First-principles data

[r2SCAN+rVV10] rhombohedral BaTiO3(11-20)/rhombohedral RbNdO2(10-14) junction: W_sep = 0.68 J/m^2, closest atomic contact across the interface = 2.47 Å
[r2SCAN shifted to the HSE06 gap] KRhF6 (R-3m): calculated absorption onset relative to the band gap = 0.04 eV, photon energy at which the direct absorption coefficient reaches 10 μm⁻¹ = 2.09 eV, ideal solar cell efficiency for a 0.5 μm thick absorber with direct absorption only = 7.3 %
[BEEF-vdW] monoclinic CuF2: ΔE_f = -1.62 eV/atom [experiment: formation enthalpy = -542.7 kJ/mol (298 K)]
[r²SCAN] Sc2AlN (scandium aluminum nitride) (C2/c, #15): elongation of the equilibrium crystal habit = 1.23, flatness of the minimum-surface-energy crystal shape = 1.056, area fraction of the dominant facet family in the Wulff shape = 34 %, area-weighted mean surface energy from the Wulff construction = 1.50 J/m^2, formation energy of a 5 nm nanoparticle = -1.048 eV/atom, Wulff crystal sphericity = 0.93
[r2SCAN on a learned potential's paths] Sr2MgS3 (strontium magnesium sulfide) (Pnma, #62), Mg vacancy migration, ion charge: 2, path: the easiest: migration energy ΔE_m = 1.84 eV
[r2SCAN+rVV10] Pt2SbTe (R3m): bandgap calculated with spin–orbit coupling (SOC) = 0.00 eV
[r²SCAN] CaCuSb (P63/mmc): bulk/shear modulus ratio = 1.49, longitudinal acoustic velocity = 4.54 km/s, v_t = 2.70 km/s, average speed of sound = 2.99 km/s, Debye temperature = 311 K, minimum lattice thermal conductivity = 0.68 W/mK
[isotropic Eliashberg theory in PBEsol] EuGe2-type BaSi2: isotropic Eliashberg T_c = 0.3 K [experiment: superconducting temperature = 6.8 K (at the onset, from the electrical resistivity)]
[r²SCAN] Fe-Pt-Zn compound FePt6Zn (P4/mmm, #123): resistivity–mean free path product along the worst axis = 8.87 ×10⁻¹⁶ Ω m², transport spin polarization P_t = 32 %
[r²SCAN] La6Pt2AuN (lanthanum platinum gold nitride) (P2_1/c, #14): volume per atom = 28.0 Å³ per atom
[TPSS] Mo-Ag compound MoAg (Pm-3m, #221): electronic DOS in a window of about ±0.2 eV centered on the Fermi energy = 1.339 states/eV per atom, average Fermi velocity = 4.084 10⁵ m/s
[r2SCAN+rVV10] RbMgSnTe3 (rubidium magnesium tin telluride) (P2_1/m, #11), 119Sn Mössbauer spectrum: Sn isomer shift relative to CaSnO3 or SnO2 = 2.80 mm/s, Sn quadrupole splitting = -0.11 mm/s, V_zz(Sn) = 1.28 ×10²¹ V/m², electric field gradient asymmetry η at the tin nucleus = 0.19
[r²SCAN] Pd-Sn compound Pd2Sn (P6_3/mmc, #194): reflectivity at 450 nm = 44 %, reflectivity at 550 nm = 46 %, reflectivity at 633 nm = 59 %, reflectivity at 650 nm = 61 %
[r2SCAN with HSE06 band edges] stannite Cu2ZnGeSe4 (I-42m, #121), Sb_Ge defect, at the allowed chemical potentials that minimize its formation energy: charge-state +1 formation energy (E_F at the VB maximum) = 0.65 eV, charge-state 0 formation energy (E_F at the VB maximum) = 1.15 eV, charge-state -1 formation energy (E_F at the VB maximum) = 2.06 eV
[r²SCAN] AgMgCr4Se8 (silver magnesium chromium selenide) (F-43m, #216): average net Bader charge per Ag atom = 0.35 e, average net Bader charge per Mg atom = 1.64 e, average net Bader charge per Cr atom = 1.27 e, average net Bader charge per Se atom = -0.88 e
[r2SCAN+rVV10] Li-Cu-Zn compound LiCu4Zn8 (I4/mmm, #139): elongation of the equilibrium crystal habit = 1, flatness of the minimum-surface-energy crystal shape = 1.054, area fraction of the dominant facet family in the Wulff shape = 30 %, area-weighted mean surface energy from the Wulff construction = 1.48 J/m^2, formation energy of a 5 nm nanoparticle = 0.036 eV/atom, Wulff crystal sphericity = 0.97